Simulation summary

Q: What does MACE-MPA-0 (machine-learned potential) give for AsRu2SiY in I4mm?
A: The volume is 17 Å^3/atom.

Q: What does BEEF-vdW give for As6Ba2Ca3Sr in R32?
A: The volume is 32 Å^3/atom.

Task: estimate the DFT-HSE06 result for AlPO4 in P21 (-1.2% biaxial strain in the (001) plane).
Answer: volume 16 Å^3/atom
Experiment gives unstrained AlPO4 (P3221) a volume of 12.88 Å³/atom (298 K, diffraction).

Task: estimate the DFT-r2SCAN result for CrIrRhV in Pmmm.
Answer: volume 14 Å^3/atom